Calculated properties

We ran PBEsol+DMFT on Ni₂C in P6₃/mmc and found that its electronic heat capacity coefficient is 1.986 mJ/(mol K²). We ran r2SCAN on YbPdAl₂ in Cmcm and found that its energy above the convex hull is 8 meV per atom, its cohesive energy per atom is 4.09 eV per atom, its total DOS at the Fermi energy is 0.82 per eV per atom, its band value of the electronic specific heat coefficient is 7.76 mJ/(mol K²), its volumetric mass density is 7.29 g/cm^3 and its ΔE_f with SOC is -0.773 eV per atom. We ran r2SCAN+U+rVV10 on NH4VO(PO4)·H2O in P21 and found that its vibrational entropy at 100 K is 45 J/(mol K), its vibrational entropy at 200 K is 120 J/(mol K), its vibrational entropy at 298 K is 186 J/(mol K), its vibrational entropy at 600 K is 344 J/(mol K) and its vibrational entropy at 1000 K is 488 J/(mol K). When Fe₃As in Pm3̄n is calculated with PBEsol+DMFT, the electronic heat capacity coefficient is 81.96 mJ/(mol K²). When La₂Ag₅Zn₁₂ in R3̄m is calculated with r2SCAN, the energy above the convex hull is 25 meV per atom, the cohesive energy per atom is 2.33 eV per atom, the total DOS at the Fermi energy is 0.36 per eV per atom, the band value of the electronic specific heat coefficient is 16.1 mJ/(mol K²) and the volumetric mass density is 8.02 g/cm^3. We ran r2SCAN on Y₄FeZn in C2/c and found that its energy above the convex hull is 109 meV per atom, its cohesive energy per atom is 3.80 eV per atom, its total DOS at the Fermi energy is 0.67 per eV per atom, its band value of the electronic specific heat coefficient is 9.48 mJ/(mol K²) and its volumetric mass density is 5.05 g/cm^3. When CuMn₃Br₈ in C2/m is calculated with r2SCAN+U+rVV10, quasi-harmonic to first order, at constant pressure, with the electrons' part, if any, the isobaric heat capacity Cp at 300 K from r2SCAN with a Hubbard U correction is 295 J/(mol K). When CaCo₄As₁₂ in Im3̄ is calculated with r2SCAN, the energy above the convex hull is 60 meV per atom, the cohesive energy per atom is 3.60 eV per atom, the total DOS at the Fermi energy is 0.34 per eV per atom, the band value of the electronic specific heat coefficient is 13.8 mJ/(mol K²) and the volumetric mass density is 6.81 g/cm^3. We ran r2SCAN on YAl in Cmcm and found that its constant-volume heat capacity at 50 K is 13.8 J/(mol K), its constant-volume heat capacity at 100 K is 30.6 J/(mol K), its constant-volume heat capacity at 200 K is 43.0 J/(mol K), its constant-volume heat capacity at 298 K is 46.6 J/(mol K), its constant-volume heat capacity at 600 K is 49.0 J/(mol K) and its constant-volume heat capacity at 1000 K is 49.6 J/(mol K). When Ca₆AuN in C2/m is calculated with r2SCAN+rVV10, the energy above the convex hull is 79 meV per atom, the cohesive energy per atom is 3.24 eV per atom, the total DOS at the Fermi energy is 0.63 per eV per atom, the band value of the electronic specific heat coefficient is 11.84 mJ/(mol K²), the volumetric mass density is 3.04 g/cm^3 and the ΔE_f with SOC is -0.510 eV per atom. We ran r2SCAN on SrNi₃ in Pmmn and found that its energy above the convex hull is 33 meV per atom, its cohesive energy per atom is 3.94 eV per atom, its total DOS at the Fermi energy is 0.68 per eV per atom, its band value of the electronic specific heat coefficient is 6.40 mJ/(mol K²) and its volumetric mass density is 6.02 g/cm^3. When ZnAl2SiO6 in Cmce is calculated with PET-MAD, harmonic, on a structure that the potential relaxed and DFT didn't, the MLIP ratio of the top to the bottom of the first phonon gap (1 if gapless) is 1.11, the zero-point vibrational energy (ZPVE) from a machine-learning interatomic potential is 88.4 meV per atom and the vibrational contribution to the entropy at T = 298 K (ML potential) is 130 J/(mol K). When C₅H₆O₆U in P2₁/c is calculated with r2SCAN+rVV10, the vibrational entropy at 50 K is 32 J/(mol K), the vibrational entropy at 100 K is 83 J/(mol K), the vibrational entropy at 200 K is 171 J/(mol K), the vibrational entropy at 298 K is 243 J/(mol K), the vibrational entropy at 600 K is 419 J/(mol K) and the vibrational entropy at 1000 K is 590 J/(mol K). We ran r2SCAN+rVV10 on a-SiC₀.₇₂₄ (density 2.481 g/cm³) (remark: a learned potential made the glass) and found that its S_vib at T = 300 K is 1.53 k_B per atom and its ZPVE is 89.6 meV per atom. When Ba₃Mg₂P₄ in C2/m is calculated with r2SCAN+rVV10, the energy above the convex hull is 7 meV per atom, the cohesive energy per atom is 3.90 eV per atom, the total DOS at the Fermi energy is 0.017 per eV per atom, the band value of the electronic specific heat coefficient is 0.36 mJ/(mol K²) and the volumetric mass density is 3.97 g/cm^3. When SD-Li₂PO₂N is calculated with r2SCAN, the vibrational entropy at 50 K is 1.8 J/(mol K), the vibrational entropy at 100 K is 10.2 J/(mol K), the vibrational entropy at 200 K is 40.2 J/(mol K), the vibrational entropy at 298 K is 71.4 J/(mol K), the vibrational entropy at 600 K is 150.0 J/(mol K) and the vibrational entropy at 1000 K is 219.6 J/(mol K). When Ti₂GaN in R3̄m is calculated with PBEsol+DMFT, the electronic heat capacity coefficient is 5.068 mJ/(mol K²). We ran PBEsol+DMFT on Sr3MnN3 in P63/m (-0.5% biaxial strain in the (0001) plane) and found that its electronic heat capacity coefficient is 48.930 mJ/(mol K²). We ran r2SCAN on SrMgZn₂ in P6₃/mmc and found that its energy above the convex hull is 30 meV per atom, its cohesive energy per atom is 1.79 eV per atom, its total DOS at the Fermi energy is 0.49 per eV per atom, its band value of the electronic specific heat coefficient is 4.60 mJ/(mol K²) and its volumetric mass density is 3.99 g/cm^3. When MgIrAgZn in F4̄3m is calculated with r2SCAN, the energy above the convex hull is 78 meV per atom, the cohesive energy per atom is 3.50 eV per atom, the total DOS at the Fermi energy is 0.32 per eV per atom, the band value of the electronic specific heat coefficient is 3.04 mJ/(mol K²), the volumetric mass density is 10.74 g/cm^3 and the ΔE_f with SOC is -0.195 eV per atom. When Sr₂MgCu₃Ga₄ in P4̄m2 is calculated with r2SCAN, the energy above the convex hull is 103 meV per atom, the cohesive energy per atom is 3.13 eV per atom, the total DOS at the Fermi energy is 0.51 per eV per atom, the band value of the electronic specific heat coefficient is 12.1 mJ/(mol K²) and the volumetric mass density is 5.60 g/cm^3. When GaAl₂N₂P in P2₁ is calculated with PBEsol, the lowest zone-center optical phonon frequency (negative if imaginary) is 133.9 1/cm, the mean clamped-ion dielectric constant is 7.154, the linear CTE α_avg (300 K) is 3.624 ppm/K, the Grüneisen parameter at 300 K is 0.705, the constant-pressure heat capacity (Cp) at 300 K is 109.74 J/(mol K) and the S(298.15 K) is 96.78 J/(mol K). We ran PBEsol on cristobalite-type BPO4 in I-4 and found that its lowest zone-center optical phonon frequency (negative if imaginary) is 223.0 1/cm, its linear CTE α_avg (300 K) is 7.245 ppm/K, its linear thermal expansivity normal to the c-axis at 300 K is 12.19 ppm/K, its Grüneisen parameter at 300 K is 0.551, its constant-pressure heat capacity (Cp) at 300 K is 79.74 J/(mol K) and its S(298.15 K) is 64.62 J/(mol K). Experimentally, it has a linear thermal expansion coefficient of 9 10⁻⁶/K (298 to 1273 K) and a linear thermal expansion coefficient of 12.9 10⁻⁶/K (powder, in the basal plane, 298 to 1173 K, high-temperature X-ray diffraction). We ran r2SCAN on scheelite-type ThGeO₄ and found that its vibrational entropy at 50 K is 7.8 J/(mol K), its vibrational entropy at 100 K is 30.0 J/(mol K), its vibrational entropy at 200 K is 78.0 J/(mol K), its vibrational entropy at 298 K is 118.8 J/(mol K), its vibrational entropy at 600 K is 208.2 J/(mol K) and its vibrational entropy at 1000 K is 280.8 J/(mol K). When Pd₂Sn:Ni (8 Ni_Pd per 16 Pd sites) is calculated with r2SCAN, the relative volume of formation is -14.63 %, the enthalpy of formation is -0.3533 eV/atom and the formation energy relative to competing phases is 0.0465 eV/atom. When TiMnCoSn in F4̄3m is calculated with r2SCAN, the energy above the convex hull is 139 meV per atom, the cohesive energy per atom is 4.15 eV per atom, the total DOS at the Fermi energy is 1.06 per eV per atom, the band value of the electronic specific heat coefficient is 9.96 mJ/(mol K²), the volumetric mass density is 7.71 g/cm^3 and the ΔE_f with SOC is -0.176 eV per atom. When L10 CoNi in P4/mmm (1 + 1 superlattice) is calculated with PBEsol+DMFT, the electronic heat capacity coefficient is 40.30 mJ/(mol K²). When PdTi₅S₁₀ in P1̄ is calculated with r2SCAN, the energy above the convex hull is 2 meV per atom, the cohesive energy per atom is 4.99 eV per atom, the total DOS at the Fermi energy is 0.18 per eV per atom, the band value of the electronic specific heat coefficient is 7.0 mJ/(mol K²) and the volumetric mass density is 3.68 g/cm^3. We ran PBEsol+DMFT on the hexagonal VSi₂ (112̄0) surface (5.3 Å film) and found that its electronic heat capacity coefficient is 7.971 mJ/(mol K²). When Ti₅SiSb₂ in I4/mcm is calculated with r2SCAN, the energy above the convex hull is 0.0 meV per atom, the cohesive energy per atom is 4.85 eV per atom, the total DOS at the Fermi energy is 0.79 per eV per atom, the band value of the electronic specific heat coefficient is 14.96 mJ/(mol K²), the volumetric mass density is 6.14 g/cm^3 and the ΔE_f with SOC is -0.697 eV per atom. When α-Ti (-2.4% uniaxial strain along [1-100]) is calculated with PBEsol+DMFT, the electronic heat capacity coefficient is 2.827 mJ/(mol K²). Experimentally, unstrained Ti (P63/mmc) has a Sommerfeld coefficient of 3.3 mJ/(mol K²) (normal state). When amorphous Ta54Nb21Zr15Hf10 oxide is calculated with r2SCAN+rVV10 (remark: a learned potential made the glass), the S_vib at T = 300 K is 2.38 k_B per atom and the ZPVE is 71.2 meV per atom.